First-principles data

Crystal  Space group  Case  Method  Remark  Result  observed
Ta2CrMn  Fm-3m  -  r2SCAN  -  site moments (Ta) -0.19 μB; site moments (Cr) 0.69 μB; site moments (Mn) 0.59 μB  -
Ba4TiSb4  P42/nmc  interstitial Ti  HSE06  further charges may be stable  transition level above valence band (+2/+1) 0.76 eV; transition level below conduction band (+2/+1) 0.33 eV  -
Mg2SeI2  R-3m  sheet, 2 layers  r²SCAN+D3(BJ)  -  cleavage energy 0.2 J/m²  -
monoclinic KP3Si2  C2/c  -  r2SCAN  -  volume 23 Å³ per atom  volume 22.44 Å³/atom (296 K, diffraction)
tetragonal MgRh3Ti2  P4/mmm  -  r2SCAN  -  elastic constant (C11) 236 GPa; elastic constant (C12) 151 GPa; elastic constant (C13) 108 GPa; elastic constant (C33) 238 GPa; elastic constant (C44) 69.3 GPa; elastic constant (C66) 82.9 GPa  -
tetragonal Co3IrPd4  P4mm  -  r2SCAN  -  net magnetic moment 1.1 μB per atom  -
PtP2O6  Pmna  F on O's site, site 8i at 0.11 0.26 0.83  r²SCAN with HSE06 band edges  -  transition level above valence band (+1/-1) 1.45 eV; transition level below conduction band (+1/-1) 2.94 eV  -
a-Te-Ge-Se (32 at.% Ge and 28 at.% Se, balance Te)  -  -  r²SCAN+rVV10  a learned potential made the glass  electronic dielectric constant 11.4; static dielectric constant 18.7  -
monoclinic CsF4Hg  C2/c  -  r2SCAN  -  field gradient Vzz (Cs) 4.26 ×10²¹ V/m²; field gradient's asymmetry (Cs) 0.82; quadrupole coupling size (Cs) 0.353 MHz; highest NQR line (Cs) 0.070 MHz  -
isoferroplatinum (FePt3)  -  (001)-plane biaxial strain: +1.6%, cell clamped out of plane  HSE06  not the ground state  lowest optical phonon at the zone centre (negative if imaginary) 103.7 cm⁻¹  -
orthorhombic GaNiSrZn2  Imm2  -  r2SCAN  -  wavelength (dip in reflectance) 430 nm; reflectance (dip in reflectance) 51 %  -
substitutional S on the Si site at the Y3Si5(0001)/Si(111) interface  -  1.3×10¹⁴ cm⁻²  HSE06  a lone dopant may differ; an idealized interface; the same calculation in r2SCAN failed its lab check  energy relative to the main interface site (in place of Si, in the interior of Si) 2.78 eV; energy relative to the main interface site (in place of Si, in the third atomic layer of Si) 2.56 eV; energy relative to the main interface site (in place of Si, in the second atomic layer of Y3Si5) 0.00 eV; energy relative to the main interface site (in place of Si, in the interior of Y3Si5) -0.06 eV  -
Fe2Ni5Si  Pbam  -  r2SCAN  -  electrons per atom (filled shells, Fe 3d) 6.6; band centre from the Fermi level (filled shells, Fe 3d) -3.75 eV; electrons per atom (filled shells, Ni 3d) 8.8; band centre from the Fermi level (filled shells, Ni 3d) -2.63 eV; electrons per atom (filled shells, Si 3p) 3.3; band centre from the Fermi level (filled shells, Si 3p) -5.12 eV  -
SrMg2Zn4  I4/mmm  -  r2SCAN  -  formation energy -0.2 eV per atom  -
amorphous As29Ge16Si13Te42  -  -  r²SCAN+rVV10  a learned potential made the glass; this method failed its lab check; its conductivities tend to be low  Allen-Feldman thermal conductivity at 300 K 0.130 W/(m K); thermal diffusivity at 300 K 0.104 mm²/s  -
cubic Ge2NaO6Sr  Fm-3m  (110) slab  r²SCAN+rVV10  -  surface energy 1.2 J/m²  -